Simulation summary

zirconium orthosilicate in I4_1/amd, no. 141, Zr-site vacancy (V_Zr), at the allowed chemical potentials that minimize its formation energy; r²SCAN with HSE06 band edges; formation energy with the Fermi level at midgap: 4.78 eV
HPbOI in C2/m; DFT (LDA); volume: 20 Å^3/atom; vs experiment: HPbOI (Pnma): volume 21.56 Å³/atom (diffraction)
Sn4GeS4Se6 in P3m1, no. 156; rev-vdW-DF2 (remark: doubtful: the gap is so narrow that the bands may be crossed or inverted); theoretical minimum direct band gap: 0.462 eV
Nb2Co2SiGe in P-4m2, no. 115, uniaxial [001] strain of +1.2%; MACE-MPA-0 (machine-learned potential); strain-induced change in total energy: 1.373 meV per atom; uniaxial tensile stress (negative in compression): 2.343 GPa
TlCu3Se2 in C2/m, no. 12; DFT-HSE06; theoretical electronic band gap: 0.8 eV
RbTlBiBr6 in P312, no. 149; r²SCAN+rVV10; E_above_hull: 86 meV per atom; E_coh per atom: 2.61 eV atom⁻¹; ρ_calc: 4.65 g/cc; E_form (SOC): -0.932 eV atom⁻¹
Al3CrO6 in Pc, at 300 K; r²SCAN+U; κL along a: 29 W/(m·K); lattice thermal conductivity κl in the b direction: 25 W/(m·K); c-axis phonon thermal conductivity kph: 25 W/(m·K)
CaCoRuO6 in P312; PBEsol+U; electronic contribution to the dielectric constant: 14.9; phonon contribution to the static permittivity: 7.00; n: 3.86; birefringence Δn: 1.550; electronic zero-frequency reflectivity R(0): 0.346; optical polarizability: 20.7 Å³ per formula unit
YAgSe2 in P212121, interstitial Se, in the growth that favours it most; r²SCAN with HSE06 band edges (remark: further charges may be stable); defect formation energy ΔHD,q (q = 0, EF = EV): 0.85 eV; defect formation energy ΔHD,q (q = -1, EF = EV): 2.28 eV
MgPt2 in C2/m, no. 12; DFT-r2SCAN; principal EFG component Vzz at the Mg site: 0.52 ×10²¹ V/m²; quadrupole asymmetry parameter for magnesium: 0.92; Mg quadrupolar coupling constant CQ (absolute value): 2.48 MHz; Mg NQR frequency ν_NQR (highest line): 0.665 MHz
La2CuGaSe5 in Cmc2_1, no. 36, Ga on the Cu site (Ga_Cu), at the allowed chemical potentials that minimize its formation energy; r²SCAN+rVV10 with HSE06 band edges (remark: further charges may be stable); formation energy with the Fermi level at midgap: 0.16 eV
EuRh2 in Fd-3m, no. 227; DFT-r2SCAN (remark: metallic, and in good metals electrons carry most of the heat); electronic contribution to the thermal conductivity (WF law, PBEsol, 300 K): 28 W/(m·K); bulk-to-shear modulus ratio: 2.88; longitudinal elastic wave velocity (vl): 4.29 km/s; transverse acoustic velocity: 2.09 km/s; mean acoustic wave velocity: 2.35 km/s; Debye temperature TD: 266 K; κ_min: 0.68 W/(m·K)
Zr2CoAl3 in P6_3/mmc, no. 194; r²SCAN+SOC; MAE/V: 0.075 MJ/m³; anisotropy energy E_ani: 0.047 meV per magnetic atom; magnetocrystalline anisotropy field μ₀H_A: 0.63 T; κ (magnetic hardness): 1.02; theoretical (BH)_max: 18 kJ/m³; spin magnetisation: 0.30 T
BaGeSe2 in Pmc2_1, no. 26, 600 K; r²SCAN+rVV10; size of cubic forces relative to harmonic forces in per cent for classical thermal motion: 29; percentage of the inverse lifetime of heat-carrying phonons due to four-phonon collisions: 10; percentage of lattice thermal conductivity from wave-like tunnelling: 15
CaSn4Te5 in Immm, no. 71; r²SCAN shifted to the HSE06 gap+SOC; theoretical onset energy in excess of the band gap Eg: 0.25 eV; direct absorption edge (α = 10 μm⁻¹): 1.06 eV; direct optical absorption coefficient α at λ = 589 nm: 95 per μm; ideal solar cell efficiency η (thickness L = 0.5 μm, direct absorption): 9.4 %
C6H10Br2HgN2S4 in P-1; r²SCAN+rVV10 shifted to the HSE06 gap; n(0): 1.94; electronic contribution to the dielectric constant: 3.77; n(589 nm): 2.01; Δn(λ → ∞): 0.268; birefringence (λ = 589 nm): 0.306; reciprocal dispersive power: 18
Ca2BiMnO6 in Cmc2_1, no. 36, 300 K; r²SCAN+U; κL along a: 1.9 W/(m·K); lattice thermal conductivity κl in the b direction: 1.0 W/(m·K); c-axis phonon thermal conductivity kph: 2.9 W/(m·K)
Mg6CdZnO8 in P4/mmm, no. 123, 600 K; DFT-r2SCAN; Λ_median of heat-carrying phonons: 20 nm; median vg (heat carriers): 4.2 km/s; κ-weighted median phonon relaxation time: 3.5 ps
Na3RhF7 in Cm, no. 8; DFT-HSE06; theoretical smallest direct gap: 2.07 eV
KSbClF3 in Pbca; DFT-r2SCAN; F_vib(50 K): 37 meV per atom; F_vib(100 K): 32 meV per atom; F_vib(200 K): 11 meV per atom; F_vib(298 K): -19 meV per atom; F_vib(600 K): -154 meV per atom; F_vib(1000 K): -391 meV per atom
Hf2ZrNi4Sb4 in I-42m; DFT-r2SCAN; maximum longitudinal piezoelectric coefficient e33*: 0.02 C/m2; maximum d33 over all directions: 0.1 pC/N; max. piezo charge constant d (shear mode): 0.6 pC/N; magnitude of the piezoelectric charge constant under hydrostatic pressure: 0.0 pC/N; longitudinal piezoelectric g constant maximised over direction: 0.7 mV m/N; highest thickness coupling coefficient k_t²: 0.0 %
Ag2SiSe3 in P21/c; r²SCAN shifted to the HSE06 gap; theoretical onset energy in excess of the band gap Eg: 0.37 eV; direct absorption edge (α = 10 μm⁻¹): 3.08 eV; direct optical absorption coefficient α at λ = 589 nm: 1.5 per μm; ideal solar cell efficiency η (thickness L = 0.5 μm, direct absorption): 17.0 %
CsI4(1 0 0) surface in P2_1/c, no. 14, top layer half a plane of I, then half a plane of I and I; r²SCAN+rVV10; vertical relaxation of surface iodine (negative towards the centre of the slab): -0.02 Å
Cr2NiPd9 in P4/mmm; DFT-r2SCAN; log-log slope of magnetic moment versus volume: 0.64; K: 173 GPa
HZO in P2_1, no. 4, 300 K; DFT-r2SCAN; phononic part of the thermal conductivity: 8.8 W/(m·K); lattice thermal conductivity without isotope scattering: 8.9 W/(m·K); lattice contribution to the thermal conductivity with 100 nm grains: 5.7 W/(m·K); lattice contribution to the thermal diffusivity: 3.2 mm²/s; CV: 2.78 MJ/(m³ K); anharmonic linewidth/frequency (heat-capacity-weighted, %): 1.8
PbFe2(P2O7)2 in P-1, no. 2; r²SCAN+U; shear modulus μ: 44.8 GPa; Young's modulus: 113 GPa; Poisson's ratio σ: 0.26; ρ_calc: 4.26 g/cc; K: 72.2 GPa; AU: 1.3
RhZnSb in F-43m, no. 216, neutral Rh-site vacancy (V_Rh), 24 atoms per supercell, pure elements as reference; DFT-r2SCAN; E_form: 1.3 eV
Mg4In7Bi in C2/m, no. 12; DFT-r2SCAN; Fermi-level DOS projected onto In 5s orbitals (per eV per In atom): 0.11; Fermi-level DOS projected onto In 5p orbitals (per eV per In atom): 0.35; Fermi-level DOS projected onto Bi 6s orbitals (per eV per Bi atom): 0.035; Fermi-level DOS projected onto Bi 6p orbitals (per eV per Bi atom): 0.42
CaMgPd4Sn2 in R-3m, no. 166; DFT-r2SCAN; abs. cross section per particle volume (small sphere in water, 400–700 nm): 30 μm²/μm³; abs. cross section per particle volume (small sphere in water, 700–1350 nm): 6.9 μm²/μm³
Sc6ZnGa5 in Cmmm; DFT-r2SCAN; maximum ρλ over the transport axes: 25.3 ×10⁻¹⁶ Ω m²
Sc2Te in I4/mmm, no. 139; DFT-HSE06; max abs(m) in Sc atomic spheres: 0.46 μB
Mn2RuZnC in P4/mmm, no. 123; DFT (LDA) (remark: not the ground state); volume: 11 Å^3/atom